First-principles data

| Compound | Symmetry | System | measured | Method | Remark | Result |
|---|---|---|---|---|---|---|
| intermetallic ScZnIn | P63mc | - | - | r2SCAN meta-GGA | - | small-sphere absorption in water over the 400–700 nm range 15 μm²/μm³; small-sphere absorption in water over the 700–1350 nm range 3.4 μm²/μm³ |
| barium aluminum oxide BaAl2O4 | Pmmn | - | BaAl2O4 (P63): density = 3.99 g/cm³ | r2SCAN meta-GGA | - | density 4.86 g/cm3; E_coh per atom 6.13 eV/atom |
| erbium cobalt bromide Er6CoBr10 | P-1 | T/K = 600 | - | r²SCAN+rVV10 | - | phonon thermal conductivity 0.48 W/mK; lattice contribution to thermal conductivity in the isotopically pure limit 0.48 W/mK; lattice thermal conductivity including grain-boundary scattering (100 nm grains) 0.42 W/mK; phonon thermal diffusivity Dph 0.34 mm²/s; isochoric heat capacity per unit volume 1.41 MJ/(m³ K); mode-heat-capacity-weighted average anharmonic linewidth as a percentage of frequency 5.5 |
| ZrVGe | P4/nmm | - | - | r2SCAN meta-GGA | - | Ge 4p orbital occupancy per atom 3.2; occupied Ge 4p band center relative to the Fermi level -3.03 eV |
| GeVO4 | Cmmm | - | - | PBEsol+U | - | frequency ω of the strongest infrared-active mode 399 cm^-1; intensity of the strongest infrared line 2927 km/mol; total IR intensity 8858 km/mol; highest LO frequency of the IR-active modes 793 cm^-1 |
| indium bismuth phosphide In2BiP | P-4m2 | - | - | SCAN+rVV10 | - | mean atomic volume 30.8 Å3/atom |
| Sn2As2Te5 | P-3m1 | electrons as charge carriers | - | r²SCAN + spin-orbit coupling | The undoped crystal's own electrons and holes change the coefficient by 10 μV/K or more up to 10¹⁹ per cm³ at 300 K, up to 10²⁰ at 600 K and up to 10²⁰ at 900 K, and the second set's often at heavier doping and lower temperature too. Those values, of which some even have their sign reversed, hang on the gap, and on giving electrons and holes the same relaxation time. r2SCAN usually makes a gap too narrow | maximum PF/τ at 300 K with a Seebeck coefficient of at least 100 μV/K in magnitude 10 ×10¹⁰ W/(m K² s) |
| RuOF | P21/c | - | - | r2SCAN meta-GGA | - | unscreened Drude plasma energy 1.68 eV; minimum unscreened plasma energy over polarizations 1.03 eV; lowest plasmon excitation energy 10.72 eV; total solar absorptance of an opaque surface 59 %; VLT (10 nm film) 51 %; energy width ΔE of the hyperbolic window 0.00 eV |
| intermetallic Ba6Zn2Ga | Fmmm | - | - | r²SCAN+rVV10 | - | 11 component of the elastic stiffness tensor in Voigt notation 37.9 GPa; 12 component of the elastic stiffness tensor in Voigt notation 8.0 GPa; 13 component of the elastic stiffness tensor in Voigt notation 8.9 GPa; 22 component of the elastic stiffness tensor in Voigt notation 22.0 GPa; 23 component of the elastic stiffness tensor in Voigt notation 7.9 GPa; 33 component of the elastic stiffness tensor in Voigt notation 37.8 GPa |
| C7H10AgN3O3 | P-1 | - | - | r²SCAN+rVV10 shifted to the HSE06 gap | - | long-wavelength limit of the optical refractive index n∞ 1.78; electronic part of the relative permittivity (εel) 3.18; optical constant n at 589 nm 1.82; long-wavelength birefringence 0.241; birefringence (λ = 589 nm) 0.264; Abbe number Vd 28 |
| Ca3GeCl8 | R-3m | - | - | r²SCAN+rVV10 | - | energy separation between the two highest valence bands 1.17 eV |
| molybdenum phosphide MoP | P-6m2 | (11-22)-oriented surface | - | r2SCAN meta-GGA | - | surface energy 2.23 J/m^2 |
| intermetallic Au4Ag2ZnCd | I4/mmm | - | - | WC | doubtful: it includes the strain energy of another functional's geometry | ΔH_mix relative to Au2AgZn (P4/mmm) and Au2AgCd (P4/mmm) 18.14 meV per atom |
| ordered Hf0.5Zr0.5O2 | Pc | Si(Hf)–V(Zr), ordered alloy structure | - | HSE06 hybrid DFT | Si_Hf–v_Zr can rearrange into a lower defect | metastable (2−/3−) level relative to the valence band maximum 1.39 eV; metastable (2−/3−) level's depth below the conduction band minimum 4.19 eV |
| CuGaP2Cl4 | Ccce | - | - | r²SCAN+rVV10 | - | hole effective mass along the a axis 30 mₑ; mh* along c 37 mₑ |
| rubidium lead oxide Rb2PbO3 | Pnma | V(O), Wyckoff position 8d at (0.01, 0.12, 0.73), chemical potential limit that minimizes the defect formation energy | - | r²SCAN with HSE06 band edges | further charges may be stable | energy of defect formation with the Fermi level at the gap centre 0.79 eV |
| rock-salt SnTe | - | electrons as charge carriers | - | HSE06 + spin-orbit coupling | - | Seebeck coefficient S at T = 900 K and doping concentration 1e+18 cm⁻³ 53 μV/K; Seebeck coefficient S at T = 900 K and doping concentration 1e+19 cm⁻³ -26 μV/K; Seebeck coefficient S at T = 900 K and doping concentration 1e+20 cm⁻³ -238 μV/K; Seebeck coefficient S at T = 900 K and doping concentration 1e+21 cm⁻³ -147 μV/K |
| SnO2-terminated cubic perovskite-structured BaSnO3(001)/In(101) interface | - | - | - | r²SCAN+rVV10 | this method failed a lab check: a work of adhesion's change between two substrates | work of interfacial separation per unit area 1.16 J/m^2; work of adhesion (lesser of the work of separation and twice the metal surface energy) 1.03 J/m^2; Young–Dupré contact angle 0 deg |
| intermetallic Sc5Pd2Pt5 | C2/m | - | - | r2SCAN meta-GGA | - | mean Bader atomic volume of scandium 10.0 Å³; mean Bader atomic volume of palladium 20.3 Å³; mean Bader atomic volume of platinum 23.4 Å³ |
| Mg8AgIn2 | P4/mmm | - | - | r2SCAN meta-GGA | - | average Mg Bader charge 1.12 e; average Ag Bader charge -2.89 e; average In Bader charge -3.05 e |
| Ti6HfSiC4 | P-6m2 | - | - | r2SCAN meta-GGA | - | enthalpy of formation -0.86 eV/atom |
| Sc2Ir5SiB2 | P4/mbm | - | - | r2SCAN meta-GGA | - | ρλ along the worst axis 68.0 ×10⁻¹⁶ Ω m² |
| P42/mnm MoO2(001) on a Fm-3m LaH2(111) substrate | - | - | - | r²SCAN+rVV10 | - | interface separation energy 2.52 J/m^2; minimum distance across the interface d_min 1.80 Å; interfacial contact potential 1.39 eV |
| Fe6OF11 | Cm | - | - | r²SCAN+U | - | total magnetic moment per atom 0.06 Bohr magnetons per atom |
| Sc6PS3 | P21/m | - | - | r2SCAN meta-GGA | - | mean Bader atomic volume of scandium 14.7 Å³; mean Bader atomic volume of phosphorus 28.0 Å³; mean Bader atomic volume of sulfur 25.5 Å³ |
| ZnFeO(PO4) | Cc | - | - | r²SCAN+U | - | NN P–O separation 1.53 Å; NN Zn–O separation 1.85 Å; NN Fe–O separation 1.88 Å |
| intermetallic Rh4CuAl3 | R-3m | - | - | r2SCAN meta-GGA | metallic, and in good metals electrons carry most of the heat | Pugh ratio (K/G) 2.01; speed of longitudinal sound waves 6.35 km s⁻¹; transverse wave speed cT 3.48 km s⁻¹; average speed of sound 3.88 km s⁻¹; Debye characteristic temperature 490 K; minimum lattice thermal conductivity 1.3 W/mK |
| vanadium molybdenum oxide V2MoO6 | P42/mnm | - | - | HSE06 hybrid DFT | - | computed energy gap for one spin direction 3.77 eV |
| yttrium platinum fluoride YPtF7 | P21/c | - | - | r2SCAN meta-GGA | - | valence-band hole effective mass at an angle of 11° to the reciprocal axis a* 5.2 mₑ; mh* along b 10 mₑ; effective mass of holes at 11° to the c-axis 14 mₑ |
| CsUZrTe5 | Pmma | +2.25% shear strain between [001] and [010] | - | SevenNet-l3i5 (machine-learned potential) | - | E_strained − E_unstrained 0.237 meV per atom; shear stress τ 0.093 GPa |
| Eu2H3Cl | P-3m1 | T/K = 300 | - | r2SCAN meta-GGA | - | lattice contribution to the thermal conductivity parallel to a 3.3 W/mK; κL along b 3.3 W/mK; phonon thermal conductivity parallel to c 2.1 W/mK |
| Bi2MnTe4 | R-3m | - | ordered moment = 4.04 μB (for Mn, 10 K, neutron powder diffraction) | r²SCAN+rVV10 | - | largest local spin moment inside an integration sphere 4.47 μ_B |